Ge2ON2 (110) (Cmc2_1)/WS2 (0001) (P6_3/mmc) heterojunction by r2SCAN+rVV10 with HSE06 band edges => Ev(film) - Ev(substrate) -1.90 eV, Ec(film) - Ec(substrate) 1.05 eV
Ti5Te4 (110) (I4/m) on top of BeTe (110) (F-43m) by r2SCAN+rVV10 (remark: this method failed a lab check: work of separation) => work per unit area to separate the interface into two free surfaces 0.226 J m⁻²
Pd2PtCu5 (Cmmm) by PET-OMat-S (machine-learned potential) => ΔEf -0.12 eV/atom
TaWMo2Se8 (Cm, monoclinic), Sb at the Mo position (site 1 of 2), 1/4 substitution by r2SCAN+D3(BJ) => ΔE_sub 4.45 eV
Zn2Ge3O8 (P4_332, cubic) by r2SCAN meta-GGA => volume per atom 10.7 Å³/atom [experimental value: volume 10.65 Å³/atom (diffraction)]
LaY5In6 (Immm, orthorhombic) by r2SCAN meta-GGA => R at λ = 450 nm 61 %, R at λ = 550 nm 62 %, R at λ = 633 nm 61 %, R at λ = 650 nm 61 %
a-Ta2O5, holes trapped by the film itself by HSE06 hybrid DFT (remark: this method missed its lab check; a learned potential made the glass) => site-to-site standard deviation of the vertical transition level (+1 → 0) relative to the valence band maximum 0.16 eV
Sr3Ga2GeSi (Imm2, orthorhombic) by r2SCAN meta-GGA (remark: metallic, and in good metals electrons carry most of the heat) => bulk modulus divided by modulus of rigidity 1.31, longitudinal speed of sound 4.62 km s⁻¹, S-wave velocity VS 2.84 km s⁻¹, mean sound velocity vm 3.13 km s⁻¹, Debye temperature 310 K, theoretical minimum κL 0.63 W/(m·K)
Mg2SnO4 (magnesium orthostannate) (Pbam, orthorhombic), holes by r2SCAN + SOC => S (900 K, doping 1e+18 cm⁻³) 836 μV K⁻¹, S (900 K, doping 1e+19 cm⁻³) 638 μV K⁻¹, S (900 K, doping 1e+20 cm⁻³) 440 μV K⁻¹, S (900 K, doping 1e+21 cm⁻³) 248 μV K⁻¹
Ni2PdF6 (P-31m, trigonal) by r2SCAN+U => volume per atom 11.9 Å³/atom
Li10Sr5Ge4SiO20 (C2, monoclinic) by r2SCAN meta-GGA => ΔEf -2.53 eV/atom
CaBiSbO6 (P-31c, trigonal) by r2SCAN meta-GGA => EFG Vzz (O) -10.2 ×10²¹ V/m², electric field gradient asymmetry η at the oxygen nucleus 0.73, magnitude of the O quadrupole coupling constant 6.30 MHz, highest pure quadrupole resonance frequency of oxygen 1.74 MHz